1. orthorhombic CrAs in Pnma: PBEsol average volume per atom 15.0 Å^3/atom [experiment: volume 15.57 Å³/atom (diffraction)]
2. cubic Y2Tc2O7 in Fd-3m: a test of r2SCAN's magnetic order (no splitting calculated) average altermagnetic spin splitting (HSE06) 0.000 eV
3. cubic LiZnP in F-43m: PBEsol Poisson's ratio from the Hill-averaged bulk and shear moduli 0.190, polycrystalline longitudinal elastic wave velocity vl 6.184 km/s, isotropic aggregate VS 3.827 km/s, elastic Debye temperature θD 506.9 K
4. ZnSe, (001) biaxial strain, ε = +2.25%: PW91 average volume per atom 24.0 Å^3/atom [experiment: unstrained ZnSe (F-43m): volume 22.55 Å³/atom (diffraction)]
5. NaNbO3 in R3m: PW91 theoretical Eg 2.53 eV [experiment: NaNbO3 (Pbcm): band gap 3.48 eV]
6. vacancy-ordered double perovskite K2PdBr6: r2SCAN+rVV10 electron effective mass m* 0.42 m_0
7. orthorhombic TlCdZrF7 in Cmcm: r2SCAN0 net spin moment 0.00 μB per atom
8. tetragonal RbO2 in I4/mmm, cell parameters taken from BaO2: PBEsol DOS near EF (about ±0.2 eV) 1.758 states/eV per atom, Fermi-surface average of vF 1.206 10⁵ m/s, second-order elastic constant C11 81.09 GPa, second-order elastic constant C12 90.33 GPa, second-order elastic constant C13 12.85 GPa, second-order elastic constant C33 104.7 GPa